Computed values

Calculations on alpha-bismuth orthotantalate with HSE06+D3 yield a V/N of 13 A^3/atom. When it is measured, the volume is 13.72 Å³/atom (diffraction). With r²SCAN+rVV10 with HSE06 band edges, we obtain for the cubic TaRuSb(100)/cubic RbMnF<sub>3</sub>(100) heterointerface a ΔE<sub>v</sub> (film relative to the substrate) of 1.90 eV and a ΔE<sub>c</sub> (film relative to the substrate) of -2.33 eV. With r2SCAN meta-GGA, we obtain for monoclinic Sr<sub>6</sub>ZnRu<sub>2</sub>O<sub>12</sub> (C2/m) a zz component of the Zn electric-field-gradient tensor in its principal axis system of -5.40 ×10²¹ V/m², an electric field gradient asymmetry η at the zinc nucleus of 0.05, a magnitude of the Zn quadrupole coupling constant of 15.9 MHz, a highest-frequency Zn NQR line of 4.78 MHz, a zz component of the Ru electric-field-gradient tensor in its principal axis system of 0.89 ×10²¹ V/m² and an electric field gradient asymmetry η at the ruthenium nucleus of 0.76. With HSE06 + spin-orbit coupling, we obtain for conduction electrons in trigonal Ge<sub>3</sub>Te<sub>2</sub>Se (P-3m1) a thermoelectric power at 600 K and a carrier density of 1e+19 cm⁻³ of -418 μV K⁻¹, a thermoelectric power at 600 K and a carrier density of 1e+20 cm⁻³ of -268 μV K⁻¹ and a thermoelectric power at 600 K and a carrier density of 1e+21 cm⁻³ of -144 μV K⁻¹. With r2SCAN meta-GGA, we obtain for monoclinic U<sub>3</sub>TaC<sub>4</sub> (P2/c) a net spin moment μ<sub>S</sub> from a spin-orbit calculation of 2.13 μB per formula unit. Calculations on the Zn self-interstitial (Zn<sub>i</sub>) in monoclinic Bi<sub>6</sub>ZnO<sub>7</sub>(PO<sub>4</sub>)<sub>2</sub> (C2) with r²SCAN with HSE06 band edges yield an unpaired-spin count for q = +2 of 0.00, an unpaired-spin count for q = +1 of 1 and an unpaired-spin count for q = 0 of 0.00. Calculations on Ir2Pt3Cu2 (R3m) with r2SCAN meta-GGA yield an electronic density of states near the Fermi level (within about 0.2 eV) of 1.036 states/eV per atom. With r2SCAN meta-GGA, we obtain for cubic Ti<sub>6</sub>In<sub>2</sub>C (Fm-3m) a NN Ti–C separation of 2.13 Å and a NN Ti–In separation of 2.98 Å. Calculations on a Mg-on-In substitution (Mg<sub>In</sub>) in hexagonal indium(III) formate (C<sub>3</sub>H<sub>3</sub>InO<sub>6</sub>) (P6<sub>3</sub>) with DD-RSH-CAM (remark: further charges may be stable) yield a (-/0) thermodynamic transition level above the valence band edge of 3.13 eV and a (-/0) thermodynamic transition level below the conduction band edge of 6.81 eV. Calculations on amorphous Ta<sub>18.7</sub>Sc<sub>7.3</sub>Ti<sub>4.1</sub>La<sub>1.6</sub>O<sub>68.3</sub> with r²SCAN+rVV10 (remark: a learned potential made the glass) yield a c<sub>v</sub> (harmonic, 100 K) of 0.147 J/(g K), a c<sub>v</sub> (harmonic, 150 K) of 0.221 J/(g K), a c<sub>v</sub> (harmonic, 200 K) of 0.279 J/(g K), a c<sub>v</sub> (harmonic, 250 K) of 0.322 J/(g K), a c<sub>v</sub> (harmonic, 300 K) of 0.355 J/(g K) and a c<sub>v</sub> (harmonic, 400 K) of 0.397 J/(g K). Calculations on trigonal PbCd<sub>5</sub>S<sub>4</sub>Se<sub>2</sub> (P3m1) with BEEF-vdW yield a calculated minimum direct energy gap of 0.678 eV. With r²SCAN+SOC, we obtain for PbCd2SeTe2 (P3m1) (at 0.5 GPa) a calculated band gap of 0.4 eV. Calculations on cubic Mn<sub>2</sub>NbGa (Fm-3m) with r2SCAN meta-GGA yield an elastic stiffness C11 of 148 GPa, an elastic stiffness C12 of 96.3 GPa and an elastic stiffness C44 of 94.9 GPa. Calculations on trigonal LiScTeSe (P3m1) with r2SCAN meta-GGA yield a formation energy from the elements of -1.6 eV/atom. Calculations on monoclinic Y<sub>5</sub>Se<sub>5</sub>S<sub>2</sub> (C2/m) with r²SCAN+rVV10 yield a second-highest principal plasma energy divided by the highest of 0.52, a flat-surface solar absorptance of 77 %, a luminous transmittance in daylight (10 nm film) of 86 %, a quasi-static Q<sub>LSPR</sub> (−ε<sub>1</sub>/ε<sub>2</sub>) at 633 nm of 0.00, a reflectance R at λ = 633 nm of 16 % and a polarization-dependent reflectance difference (633 nm) of 6 points. Calculations on Sr4RhAg2 (C2/m) with r2SCAN meta-GGA yield a bare conduction-electron plasma energy E<sub>p</sub> of 2.96 eV, a minimum Drude plasma frequency over polarization directions of 2.73 eV, a ħω of the lowest plasmon of 7.63 eV, a quasi-static Q<sub>LSPR</sub> (−ε<sub>1</sub>/ε<sub>2</sub>) at 633 nm of 0.59, a solar absorptance α<sub>s</sub> (opaque) of 41 % and a luminous transmittance T<sub>lum</sub> for a 10 nm thin film of 44 %. With r²SCAN+rVV10 with HSE06 band edges, we obtain for a F-on-Se substitution (F<sub>Se</sub>) in hexagonal tungsten sulfide selenide (WSeS) (P-6m2) (under the most favorable growth conditions for the defect) (remark: further charges may be stable) a defect formation enthalpy with the Fermi energy at midgap of 1.37 eV. Calculations on the orthorhombic BeSiAsP (100) surface (I2<sub>1</sub>2<sub>1</sub>2<sub>1</sub>) with r²SCAN+rVV10 yield an E<sub>surf</sub> of 1.4 J/m2. Calculations on monoclinic Ag<sub>3</sub>TcBr<sub>2</sub>F<sub>6</sub> (C2/m) with HSE06 hybrid DFT yield a calculated spin-resolved band gap (one channel) of 2.97 eV. With r2SCAN meta-GGA, we obtain for orthorhombic WRh<sub>3</sub>Ir<sub>2</sub> (Pmmn) a bare conduction-electron plasma energy E<sub>p</sub> of 4.04 eV, a minimum Drude plasma frequency over polarization directions of 3.29 eV, a quasi-static Q<sub>LSPR</sub> (−ε<sub>1</sub>/ε<sub>2</sub>) at 633 nm of 0.14, a solar absorptance α<sub>s</sub> (opaque) of 30 %, a luminous transmittance T<sub>lum</sub> for a 10 nm thin film of 10 % and a width of the hyperbolic region of 0.00 eV. With r²SCAN+rVV10 with HSE06 band edges, we obtain for C on O's site in SnO (Pmn21) a (2+/3+) thermodynamic transition level above the valence band edge of 0.23 eV, a (2+/3+) thermodynamic transition level below the conduction band edge of 1.85 eV, a (+/2+) thermodynamic transition level above the valence band edge of 0.52 eV, a (+/2+) thermodynamic transition level below the conduction band edge of 1.57 eV, a (0/+) thermodynamic transition level above the valence band edge of 0.64 eV and a (0/+) thermodynamic transition level below the conduction band edge of 1.44 eV. Calculations on TiMn2Ga3 (Cmmm) with r2SCAN meta-GGA yield a d ln M/d ln V of 0.80 and a bulk modulus under hydrostatic loading of 99.4 GPa. Calculations on monoclinic Cu(BF<sub>4</sub>)F (C2/c) with HSE06 hybrid DFT yield a calculated E<sub>g</sub> (direct) of 5.15 eV. With r2SCAN meta-GGA, we obtain for monoclinic La<sub>6</sub>RuAu<sub>2</sub>O (P2<sub>1</sub>/c) a calculated band gap with SOC of 0.00 eV. With r²SCAN+rVV10, we obtain for the tetragonal Ni<sub>3</sub>P(110)/cubic TmTl(110) interface an interfacial work of separation of 2.65 J/m2, a shortest distance across the interface of 2.61 Å and a ΔΦ (film relative to the substrate) of 0.98 eV. Calculations on monoclinic Eu<sub>2</sub>BN<sub>2</sub>I (P2<sub>1</sub>/m) with r²SCAN and HSE06 yield a static dielectric constant of 9. With r2SCAN meta-GGA, we obtain for CoRhIr (Imm2) a bare conduction-electron plasma energy E<sub>p</sub> of 5.72 eV, a minimum Drude plasma frequency over polarization directions of 5.02 eV, a quasi-static Q<sub>LSPR</sub> (−ε<sub>1</sub>/ε<sub>2</sub>) at 633 nm of 0.42, a solar absorptance α<sub>s</sub> (opaque) of 25 %, a luminous transmittance T<sub>lum</sub> for a 10 nm thin film of 9 % and a width of the hyperbolic region of 0.00 eV. Calculations on triclinic CaICl<sub>2</sub> (P-1) with r²SCAN+rVV10 shifted to the HSE06 gap yield a calculated absorption onset energy minus bandgap of 0.02 eV, an absorption threshold for vertical transitions at α = 10 μm⁻¹ of 5.29 eV, a direct optical absorption coefficient α at λ = 589 nm of 1.7 per μm and a limiting efficiency of a 0.5-micrometre-thick solar cell based on the direct absorption spectrum of 17.0 %. Calculations on B2 Dy1 Fe3 (P6/mmm) with DFT (PBEsol) yield a total magnetic moment per atom of 1.2 Bohr magnetons per atom. With r2SCAN meta-GGA, we obtain for BaIrZnIn2 (P4/mmm) a ħω_p of 2.96 eV, a square root of the mean-square Fermi velocity of 3.83 ×10⁵ m/s, a figure of merit ρ<sub>0λ</sub> of 23.8 ×10⁻¹⁶ Ω m², a plasma frequency along the direction where it is lowest of 2.81 eV, a highest plasma frequency ω<sub>p</sub> in any direction of 3.25 eV and a ρλ product along the best axis of 21.0 ×10⁻¹⁶ Ω m². Calculations on the cubic Nb(110)/orthorhombic V<sub>3</sub>B<sub>4</sub>(112) interface with r²SCAN+rVV10 yield an interfacial work of separation of 5.20 J/m2, a shortest distance across the interface of 2.27 Å and a ΔΦ (film relative to the substrate) of -0.05 eV. With r²SCAN with HSE06 band edges, we obtain for a vacant Mg site (Va<sub>Mg</sub>) in monoclinic SrLaMgTaO<sub>6</sub> (Pc) a (3+/4+) thermodynamic transition level below the conduction band edge of 5.04 eV, a (2+/3+) thermodynamic transition level below the conduction band edge of 4.76 eV, a (-/2+) thermodynamic transition level above the valence band edge of 1.22 eV and a (-/2+) thermodynamic transition level below the conduction band edge of 4.58 eV.